{"formula": "ZrTaSnS6", "sg": "Cm", "case": "sheet, 1 layer", "xc": "PBE+D3(BJ)", "cleavage energy E_cl [J/m^2]": 0.41}
{"formula": "Gd4SbSe3", "sg": "I4/mmm", "xc": "r2SCAN+rVV10", "crystallographic density D_x [g/cm3]": 7.91, "energy above the convex hull of competing phases [meV/atom]": 15, "cohesive energy of the solid [eV per atom]": 5.39, "total density of states (TDOS) at E_F [per eV per atom]": 0.52}
{"formula": "AlB2-type ZrB2", "sg": "P6/mmm", "experiment": "volume 10.18 Å³/atom (diffraction)", "xc": "DFT (PBEsol)", "atomic volume [A^3/atom]": 10.1}
{"formula": "NaSmO2", "sg": "C2/c", "xc": "HSE06 hybrid DFT", "remark": "4f moments left out", "total magnetic moment per atom [Bohr magnetons per atom]": 0.00}
{"formula": "Tm3Ir", "sg": "Pnma", "xc": "r2SCAN meta-GGA", "crystallographic density D_x [g/cm3]": 11.50, "total density of states (TDOS) at E_F [per eV per atom]": 0.78}
{"formula": "TaNbMo", "sg": "I4mm", "xc": "DFT (PBEsol)", "density of electronic states g(E) within roughly 0.2 eV on either side of the Fermi level [states/eV per atom]": 0.874, "avg. Fermi velocity v_F [10⁵ m/s]": 5.345, "direction-averaged Drude plasma frequency [eV]": 7.263, "ω_p (basal plane) [eV]": 7.763, "ω_p ∥ c [eV]": 6.141, "product of resistivity and electron mean free path, averaged over directions [10⁻¹⁶ Ω m²]": 6.452}
{"formula": "zinc-doped GaAs containing 50 mol% GaSb, with a dopant concentration of 10^18.17 cm⁻³, after growth in 10^−1 bar of hydrogen at 600 °C and anion share 0.6 followed by annealing at 400 °C", "xc": "VASP (PBEsol with hybrid band edges)", "log10 hole carrier concentration (cm-3)": 18.17, "acceptor level above the valence band maximum [eV]": 0.0165, "log₁₀ of the charge carried by compensating defects in e per cm³": 13.85, "dopant supersaturation [eV]": -0.680}
{"formula": "(010)-oriented InGa4PSb4 surface", "sg": "Cm", "case": "6.4 Å thick layer", "xc": "DFT (PBEsol)", "remark": "doubtful: the gap is so narrow that the bands may be crossed or inverted", "calculated bandgap energy [eV]": 0.09}
{"formula": "Al2PSb", "sg": "P3m1", "case": "at 1 GPa", "xc": "PET-MAD-S 1.6 (machine-learned potential)", "atomic volume [A^3/atom]": 24.4}
{"formula": "HfZr2NbN4", "sg": "P-6m2", "xc": "r2SCAN meta-GGA", "second-order elastic constant C33 [GPa]": 552.0, "second-order elastic constant C44 [GPa]": 126.9, "polycrystalline Poisson's ratio ν (Hill average)": 0.257, "longitudinal sound velocity v_l (polycrystalline) [km s⁻¹]": 7.348, "transverse acoustic velocity v_T in polycrystalline form [km s⁻¹]": 4.203, "Debye temperature Θ_D from the average sound velocity [K]": 614.8}
{"formula": "La2HfN2Se2", "sg": "I4/mmm", "xc": "HSE06 hybrid DFT", "calculated lowest direct bandgap [eV]": 1.73}
{"formula": "ZrSiO4", "sg": "I41/amd", "xc": "G0W0 from r2SCAN, before the exciton", "calculated G₀W₀ quasiparticle gap (excitonic effects neglected) [eV]": 7.30}